| Formula | Space group | Case | Method | Remark | Result | experiment |
|---|---|---|---|---|---|---|
| alpha-CF4 | - | 3 GPa | HSE06+BSE | - | binding energy of the lowest direct exciton 3.381 eV; energy of the lowest bright exciton 10.06 eV; refractive index at 589 nm with excitons 1.392 | - |
| SrN6 | P21/m | +0.5% uniaxial strain along [100] | HSE06+BSE | - | binding energy of the lowest direct exciton 2.508 eV; reflectance at 589 nm 8.453 %; refractive index at 589 nm 1.820 | - |
| WNa2O4 | Fd-3m | - | HSE06+BSE | - | binding energy of the lowest direct exciton 2.676 eV; energy of the lowest bright exciton 4.290 eV; refractive index at 589 nm with excitons 1.784 | refractive index 1.679 (powder, at 589 nm, grain immersion) |
| BiCaO2Cl | Cmcm | - | HSE06+BSE | - | binding energy of the lowest direct exciton 0.794 eV; refractive index at 589 nm with excitons 2.192 | - |
| C6H16Al2Cl4N2 | P-1 | - | HSE06+BSE | - | binding energy of the lowest direct exciton 1.707 eV; energy of the lowest bright exciton 5.816 eV; refractive index at 589 nm with excitons 1.694 | - |
| Mg2BaAs2O8 | R-3 | - | G0W0+BSE | - | binding energy of the lowest direct exciton 1.101 eV; refractive index at 589 nm with excitons 1.703 | - |
| CdSrH4F8 | F222 | - | HSE06+BSE | - | binding energy of the lowest direct exciton 1.778 eV; energy of the lowest bright exciton 6.329 eV; onset of strong absorption (10 per μm) 6.384 eV; reflectance at 589 nm 3.807 %; refractive index at 589 nm 1.485 | - |
| TiBi2SrO6 | R3 | 3 GPa | HSE06+BSE | - | binding energy of the lowest direct exciton 0.487 eV; energy of the lowest bright exciton 3.660 eV; refractive index at 589 nm with excitons 2.644 | - |
| Cs2SiF2Br2Cl2 | Fmmm | - | HSE06+BSE | - | binding energy of the lowest direct exciton 1.589 eV; energy of the lowest bright exciton 4.117 eV; refractive index at 589 nm with excitons 1.745 | - |
| C4H10N4O2 | P-1 | - | HSE06+BSE | - | binding energy of the lowest direct exciton 2.135 eV; energy of the lowest bright exciton 5.189 eV; refractive index at 589 nm with excitons 1.694 | - |
| SiGeS4 | I-4 | - | HSE06+BSE | - | binding energy of the lowest direct exciton 0.550 eV; energy of the lowest bright exciton 3.338 eV; refractive index at 589 nm with excitons 2.495 | - |
| RbBrCl2 | R-3m | (0001) biaxial strain, ε∥ = +2%, ε⊥ = 0 | G0W0+BSE | - | binding energy of the lowest direct exciton 2.784 eV; energy of the lowest bright exciton 4.448 eV | - |
| ferroelectric TaLiO3 | R3c | +2.25% shear deformation between [0001] and [11-20] | HSE06+BSE | - | binding energy of the lowest direct exciton 0.513 eV; refractive index at 589 nm with excitons 2.291 | unstrained TaLiO3 (R3c): refractive index 2.18 (single crystal, at 633 nm, listed as n0) |
| O | Cmcm | - | HSE06+BSE | - | binding energy of the lowest direct exciton 1.566 eV; energy of the lowest bright exciton 0.705 eV; onset of strong absorption (10 per μm) 0.581 eV | - |
| CaS2C2O6H6 | R-3 | at the lattice parameters of CaS2C2O6F6 | HSE06+BSE | - | binding energy of the lowest direct exciton 1.468 eV; refractive index at 589 nm with excitons 1.526 | - |
| AlSCl | P3m1 | +0.5% uniaxial strain parallel to [1-100] | HSE06+BSE | - | binding energy of the lowest direct exciton 0.452 eV; energy of the lowest bright exciton 4.629 eV; refractive index at 589 nm with excitons 2.080 | - |
| SnSc2SiO7 | Cm | - | HSE06+BSE | - | binding energy of the lowest direct exciton 0.794 eV; energy of the lowest bright exciton 5.182 eV; refractive index at 589 nm with excitons 1.987 | - |
| C6H4F4Br2As2 | P-1 | - | HSE06+BSE | - | binding energy of the lowest direct exciton 1.135 eV | - |
| WMo3O12 | Cm | - | G0W0+BSE | - | binding energy of the lowest direct exciton 0.464 eV; refractive index at 589 nm with excitons 2.393 | - |
| In2NbVO8 | P2 | - | HSE06+BSE | - | binding energy of the lowest direct exciton 0.873 eV; energy of the lowest bright exciton 2.959 eV; refractive index at 589 nm with excitons 2.432 | - |
| SnHf2SiO8 | Cmm2 | - | HSE06+BSE | - | binding energy of the lowest direct exciton 0.585 eV; refractive index at 589 nm with excitons 2.035 | - |
| Zr3GeO8 | I-42m | at 1.5 GPa | HSE06+BSE | - | binding energy of the lowest direct exciton 0.560 eV; energy of the lowest bright exciton 5.577 eV; refractive index at 589 nm with excitons 2.231 | - |
| MgSrS2O8 | R-3 | (0001)-plane biaxial strain: +1.5% | HSE06+BSE | - | binding energy of the lowest direct exciton 1.142 eV; refractive index at 589 nm with excitons 1.691 | - |
| HgCa3F8 | Pm-3m | - | HSE06+BSE | - | binding energy of the lowest direct exciton 1.903 eV; refractive index at 589 nm with excitons 1.576 | - |
| LuBaO6Br | P312 | 6 GPa | HSE06+BSE | doubtful | binding energy of the lowest direct exciton 1.179 eV | - |
| LiAlSiGeO6 | P2 | +1% biaxial strain in the (010) plane | G0W0+BSE | - | binding energy of the lowest direct exciton 1.289 eV; energy of the lowest bright exciton 6.868 eV; refractive index at 589 nm with excitons 1.544 | - |
| MgBaO2 | Pnma | (001) slab, 6.0 Å thick | HSE06+BSE | - | binding energy of the lowest direct exciton 1.293 eV; energy of the lowest bright exciton 2.902 eV | - |
| TiZrBr8 | P2 | at the lattice parameters of HfZrBr8 | HSE06+BSE | - | binding energy of the lowest direct exciton 1.822 eV; energy of the lowest bright exciton 2.093 eV | - |
| C6H8B2O4 | P-1 | (010)-plane biaxial strain: +1.2% | G0W0+BSE | - | binding energy of the lowest direct exciton 1.507 eV; energy of the lowest bright exciton 4.413 eV; refractive index at 589 nm with excitons 1.735 | - |
| ScNaAs2O7 | C2 | (001)-plane biaxial strain: +1% | HSE06+BSE | - | binding energy of the lowest direct exciton 1.057 eV; energy of the lowest bright exciton 4.737 eV; refractive index at 589 nm with excitons 1.881 | - |
| BeCsBrCl2 | Cc | -1.2% uniaxial strain parallel to [100] | HSE06+BSE | - | binding energy of the lowest direct exciton 0.845 eV; energy of the lowest bright exciton 5.620 eV; refractive index at 589 nm with excitons 1.779 | - |
| CClN | I4mm | at 1.5 GPa | HSE06+BSE | - | binding energy of the lowest direct exciton 2.946 eV; energy of the lowest bright exciton 4.782 eV; refractive index at 589 nm with excitons 1.729 | - |